Within HSE06, TlAgZrSeS2 (#11) is found to have a calculated E_g^dir of 1.36 eV, a calculated electronic band gap E_g with SOC included of 1.28 eV and a calculated smallest direct gap including spin–orbit coupling (SOC) of 1.35 eV.
Within HSE06, ScMo(BO3)2 (#15) is found to have a calculated E_g^dir of 3.28 eV and a calculated electronic band gap E_g with SOC included of 3.20 eV.
Within HSE06, lithium promethium samarium sulfide (Li3Pm2SmS6) (#12) (remark: 4f levels left out) is found to have a calculated E_g^dir of 3.14 eV.
Within HSE06, silver tungsten oxide (Ag2W2O7) (#2) is found to have a calculated E_g^dir of 2.94 eV, a calculated electronic band gap E_g with SOC included of 2.83 eV and a calculated smallest direct gap including spin–orbit coupling (SOC) of 2.91 eV.
Within HSE06, silver gallium tin sulfide (AgGaSnS4) (#82) is found to have a calculated E_g^dir of 2.59 eV, a calculated electronic band gap E_g with SOC included of 2.58 eV and a calculated smallest direct gap including spin–orbit coupling (SOC) of 2.58 eV.
In the lab, LiBO2 (P21/c) shows an optical gap of 7.56 eV (vacuum-UV transmission cutoff). LiBO2 (#4) was studied in HSE06, where its calculated E_g^dir equals 7.23 eV.
Ba2Ca2Bi3 intermetallic (#12) was studied in HSE06, where its calculated E_g^dir equals 0.97 eV, its calculated electronic band gap E_g with SOC included equals 0.59 eV and its calculated smallest direct gap including spin–orbit coupling (SOC) equals 0.64 eV.
Be7C2N2 (Fd-3m) was studied in HSE06, where its calculated E_g^dir equals 2.32 eV, its density equals 2.61 g/cm³ and its E_hull (compound itself excluded from the hull) equals 82 meV/atom.
RbNaGeO3 (Pna21) was studied in HSE06, where its calculated E_g^dir equals 5.02 eV and its calculated electronic band gap E_g with SOC included equals 5.02 eV.
Within HSE06, YH2Br (P-3m1) is found to have a calculated E_g^dir of 2.69 eV and a calculated electronic band gap E_g with SOC included of 2.38 eV.
Within HSE06, magnesium aluminum tantalum oxide (Mg2Al2Ta2O9) (#165) is found to have a calculated E_g^dir of 2.01 eV and a calculated electronic band gap E_g with SOC included of 1.84 eV.
When Bi3TiNbO9 (Cmc21) is measured, the band gap is 3.1 eV (undoped). bismuth titanium niobium oxide (Bi3TiNbO9) (#4) was studied in HSE06, where its calculated E_g^dir equals 4.08 eV, its calculated electronic band gap E_g with SOC included equals 3.55 eV and its calculated smallest direct gap including spin–orbit coupling (SOC) equals 3.71 eV.
Measurements on CdTe (zincblende, F-43m) find a band gap of 1.49 eV (298 K, direct). Within r²SCAN+rVV10, cadmium telluride (CdTe) (#148) is found to have a calculated E_g^dir of 1.35 eV.
sodium yttrium chromium sulfide (Na3YCr2S6) (#12) was studied in r²SCAN, where its calculated E_g^dir equals 2.02 eV.
Within HSE06, Th3SbN3 (#12) is found to have a calculated E_g^dir of 1.38 eV.
TbSb3S6 (#11) was studied in HSE06 (remark: 4f levels left out), where its calculated E_g^dir equals 1.53 eV, its calculated electronic band gap E_g with SOC included equals 1.49 eV and its calculated smallest direct gap including spin–orbit coupling (SOC) equals 1.50 eV.
ScSiSe3 (#148) was studied in GW (G0W0@r²SCAN), where its calculated E_g^dir equals 2.63 eV, its quasiparticle residue at the top of the valence band equals 0.76, its spectral weight of the quasiparticle peak at the CBM equals 0.75, its calculated electronic band gap E_g with SOC included equals 2.48 eV and its calculated smallest direct gap including spin–orbit coupling (SOC) equals 2.62 eV.
Within HSE06, rubidium beryllium neptunium chloride (RbBe2NpCl8) (#148) is found to have a calculated E_g^dir of 3.89 eV.
rhombohedral CaUO4 was studied in HSE06, where its calculated E_g^dir equals 4.13 eV, its calculated electronic band gap E_g with SOC included equals 3.61 eV and its calculated smallest direct gap including spin–orbit coupling (SOC) equals 3.90 eV.
PrAsTe (Pnma) was studied in HSE06 (remark: 4f levels left out), where its calculated E_g^dir equals 0.50 eV.
calcium yttrium tantalum oxide (Ca2YTaO6) (#87) was studied in HSE06, where its calculated E_g^dir equals 5.49 eV, its calculated electronic band gap E_g with SOC included equals 5.35 eV and its calculated smallest direct gap including spin–orbit coupling (SOC) equals 5.37 eV.
Mg2Te3O8 (C2/c) was studied in HSE06, where its calculated E_g^dir equals 4.86 eV, its calculated electronic band gap E_g with SOC included equals 4.76 eV and its calculated smallest direct gap including spin–orbit coupling (SOC) equals 4.83 eV.
C16H14N4NiO6S4 (#2) was studied in HSE06, where its calculated E_g^dir equals 2.42 eV and its calculated electronic band gap E_g with SOC included equals 2.39 eV.
yttrium titanium niobium oxide (Y4Ti2Nb2O15) (#44) was studied in HSE06, where its calculated E_g^dir equals 4.30 eV and its calculated electronic band gap E_g with SOC included equals 4.22 eV.
Within HSE06, CePN3 (Cmcm) is found to have a calculated E_g^dir of 2.49 eV and a calculated electronic band gap E_g with SOC included of 2.40 eV.
Within HSE06, potassium thallium sulfide (K2Tl2S3) (#12) is found to have a calculated E_g^dir of 1.23 eV, a calculated electronic band gap E_g with SOC included of 1.03 eV and a calculated smallest direct gap including spin–orbit coupling (SOC) of 1.24 eV.
ordered Sr0.8Ca0.2O (#87) was studied in GW (G0W0@r²SCAN), where its calculated E_g^dir equals 5.86 eV, its quasiparticle residue at the top of the valence band equals 0.76, its spectral weight of the quasiparticle peak at the CBM equals 0.85, its calculated electronic band gap E_g with SOC included equals 5.73 eV and its calculated smallest direct gap including spin–orbit coupling (SOC) equals 5.83 eV.
Within HSE06, Fe3V(PO4)4 (#6) is found to have a calculated E_g^dir of 2.49 eV.
Sr3TiGe2O9 (#164) was studied in HSE06, where its calculated E_g^dir equals 4.50 eV and its calculated electronic band gap E_g with SOC included equals 4.20 eV.
Measurements on BaPd(IO3)4 (P1) find a band gap of 1.97 eV (UV-vis diffuse reflectance). BaPd(IO3)4 (#1) (single point on the r2SCAN geometry) was studied in G0W0@HSE06, where its calculated E_g^dir equals 4.96 eV.
Within HSE06, NaAsO3NH3 (#173) is found to have a calculated E_g^dir of 5.98 eV and a calculated electronic band gap E_g with SOC included of 5.92 eV.
potassium barium lanthanum fluoride (KBa2LaF8) (#119) was studied in HSE06, where its calculated E_g^dir equals 8.93 eV and its calculated electronic band gap E_g with SOC included equals 8.84 eV.